Simulation summary

Q: What does PBEsol give for cubic perovskite caesium lead chloride?
A: The ΔHf is -1.55 eV/atom.

Task: estimate the r²SCAN result for CuIn2F8 in C2/m.
Answer: stiffness coefficient c11 237 GPa, stiffness coefficient c12 54.5 GPa, stiffness coefficient c13 77.8 GPa, stiffness coefficient c22 184 GPa, stiffness coefficient c23 29.1 GPa and stiffness coefficient c33 67.9 GPa

Task: estimate the r²SCAN + SOC result for free holes in CaNbO4 in P-1 (remark: The holes are so heavy that they may hop rather than move in bands, which the calculation assumes).
Answer: maximum S²σ/τ at 300 K 14 ×10¹⁰ W/(m K² s), maximum S²σ/τ at 600 K 11 ×10¹⁰ W/(m K² s) and maximum S²σ/τ at 900 K 7.9 ×10¹⁰ W/(m K² s)

Q: What does r²SCAN+rVV10 shifted to the HSE06 gap give for Cs2PrSmS4 in P2/m?
A: The refractive index in the long-wavelength limit is 2.18, the ε∞ is 4.76, the n at 589 nm is 2.29, the long-wavelength refractive-index anisotropy is 0.077, the 589 nm birefringence is 0.098 and the Abbe number is 13.

Q: What does r²SCAN+rVV10 give for Hf(0001) on Ti-ended Ti2AlC(0001) (211 MAX structure)?
A: The ideal work of separation (W_sep) is 4.28 J m-2, the effective work of adhesion min(W_sep, 2γ_metal) is 4.28 J m-2, the contact angle is 12.2 deg and the interlayer distance at the interface is 2.65 Å.

Task: estimate the r²SCAN+rVV10 result for Ba2SrYSe4 in P2/m.
Answer: stiffness coefficient c44 44.8 GPa, stiffness coefficient c55 43.2 GPa, stiffness coefficient c66 31.7 GPa, stiffness coefficient c15 -15.9 GPa, stiffness coefficient c25 17.1 GPa and stiffness coefficient c35 -0.7 GPa

Experimentally, Mn3TeO6 (R-3) has a band gap of 2.6 eV (powder, UV-vis diffuse reflectance).
Task: estimate the r²SCAN+U result for trimanganese tellurate in R3.
Answer: calculated band gap 1.39 eV

Q: What does HSE06 give for Na3Bi2ScTe6 in C2/m?
A: The calculated minimum direct energy gap is 2.27 eV, the calculated Eg (with SOC) is 1.24 eV and the calculated minimum direct band gap with spin-orbit coupling is 1.53 eV.

In experiments on Na4OBr2 (I4/mmm), the volume is 21.77 Å³/atom (diffraction).
Q: What does PET-MAD-S 1.6 (machine-learned potential) give for Na4OBr2 in I4/mmm?
A: The volume per atom is 21.3 Å^3/atom.

Task: estimate the r²SCAN+rVV10 result for the 119Sn Mössbauer spectrum of Na2HgSnI6 in R3.
Answer: isomer shift at Sn nuclei (CaSnO3 or SnO2 standard) 3.86 mm/s, quadrupole splitting (QS) at the Sn site 0.18 mm/s, electric field gradient Vzz at Sn -2.16 ×10²¹ V/m² and ηQ(Sn) 0.00

Task: estimate the r²SCAN result for Sc2CoNiGa4 in Amm2.
Answer: stiffness coefficient c44 40.3 GPa, stiffness coefficient c55 77.5 GPa and stiffness coefficient c66 105 GPa

Q: What does r²SCAN+U give for NiCrO(PO4) in C2/c (at 600 K)?
A: The size of cubic forces relative to harmonic forces in per cent for classical thermal motion is 19, the percent of heat-carrying phonon scattering due to four-phonon processes is 16 and the wave-like tunneling share of κL in percent is 11.

Task: estimate the HSE06 result for strontium tellurate in C2/c.
Answer: calculated minimum direct energy gap 3.45 eV, calculated Eg (with SOC) 3.42 eV and calculated minimum direct band gap with spin-orbit coupling 3.46 eV

Task: estimate the r²SCAN+rVV10 result for a cubic LaZn (100)/hexagonal Ru (10-10) junction, fit 3.
Answer: separation work 4.00 J m-2, minimum distance across the interface d_min 2.45 Å and contact potential difference -0.738 eV

Q: What does r²SCAN give for NaAcCr2O8 in I-4m2?
A: The VB1–VB2 splitting is 0.00 eV.

Task: estimate the r²SCAN result for BaRh3As2 in C2/m.
Answer: N_5d(EF) of Ba in states/(eV·Ba atom) 0.45, N_4d(EF) of Rh in states/(eV·Rh atom) 0.63, N_4s(EF) of As in states/(eV·As atom) 0.022 and N_4p(EF) of As in states/(eV·As atom) 0.38

Task: estimate the SOGGA11 result for FeSi-type ruthenium monosilicide (+0.5% uniaxial strain along [110]).
Answer: min. optical phonon freq. at Γ (imag. as negative) 167.2 cm^-1

Q: What does r²SCAN give for LaCu2Au in Cmcm?
A: The abs(CQ) for Cu is 11.1 MHz and the max. NQR freq. (Cu) is 5.60 MHz.

Task: estimate the HSE06 result for GdAg2FeO4 in P-3m1.
Answer: calculated minimum direct energy gap 2.39 eV

Q: What does r²SCAN with HSE06's shift give for amorphous indium aluminum zinc tin oxide (In0.38Al0.25Zn0.19Sn0.18O1.495) (remark: a learned potential made the glass)?
A: The refractive index n at λ = 633 nm is 1.987.

Q: What does r²SCAN give for Zr3Co in Cmcm?
A: The G-modulus is 39 GPa and the Young's modulus (Y) is 105 GPa.

Task: estimate the r²SCAN result for Ta2Ru3Sn2 in R3m (at 600 K).
Answer: phonon thermal conductivity in the a direction inside one 100 nm grain 3.8 W m-1 K-1, phonon thermal conductivity in the b direction inside one 100 nm grain 3.8 W m-1 K-1 and intragranular κ_lat along the c axis (grain size 100 nm) 3.7 W m-1 K-1

Task: estimate the r²SCAN result for Mn4Ni in I4/m.
Answer: G-modulus 48 GPa and Young's modulus (Y) 123 GPa

Q: What does r²SCAN give for Ti2MnNiPt2Ga2 in P-4m2?
A: The maximum ρλ over the transport axes is 33.9 ×10⁻¹⁶ Ω m² and the transport spin polarization is 0.0 %.

Q: What does r²SCAN give for a (11-20) slab of InGaAsP in R3m?
A: The specific surface energy is 0.69 J m-2.

Q: What does PET-OMAD-S (machine-learned potential) give for TiSi3C4 in P3m1 (+2.4% uniaxial strain along [0001], other dimensions held)?
A: The strain-induced change in total energy is 8.293 meV atom⁻¹ and the uniaxial stress (tension positive) is 9.684 GPa.

Task: estimate the r²SCAN+U result for MgTi3V5O16 in P1.
Answer: saturation magnetisation μ_0M_s 0.30 T

Measurements on BiCu3S3 (P212121) find a smallest direct gap of 1.18 eV (film, 80 K, optical absorption onset).
Q: What does HSEsol give for wittichenite BiCu3S3?
A: The calculated minimum direct energy gap is 1.90 eV.

Q: What does r²SCAN+rVV10 give for C4H8Br2O2Zn in P21/c?
A: The first-order pressure coefficient of the electronic gap is 13.5 meV/GPa, the calculated dE_g/d ln V is -0.18 eV and the bulk modulus under hydrostatic loading is 13.6 GPa.

Task: estimate the r²SCAN result for CsCl-type LuCd in Pm-3m.
Answer: λ 0.29, proportion of the total e-ph coupling strength λ carried by the three lowest-lying branches 48 %, superconducting transition temperature 0.00 K, anisotropic Tc 0.00 K, electronic specific heat coefficient γ including electron-phonon enhancement 3.6 mJ/(K² mol of formula units) and total DOS at the Fermi level (both spins) 0.59 per eV per atom

Q: What does r²SCAN give for RbBr2F11 in I4/mcm?
A: The energy above the ground-state hull is 14 meV atom⁻¹, the cohesion energy is 2.25 eV/atom and the theoretical density is 2.80 g/cc.

Q: What does r²SCAN+rVV10 give for amorphous Ta58Pb36Nb6 oxide (remark: a learned potential made the glass)?
A: The cv (harmonic, 100 K) is 0.133 J/(g K), the cv (harmonic, 150 K) is 0.181 J/(g K), the cv (harmonic, 200 K) is 0.217 J/(g K), the cv (harmonic, 250 K) is 0.244 J/(g K), the cv (harmonic, 300 K) is 0.264 J/(g K) and the cv (harmonic, 400 K) is 0.291 J/(g K).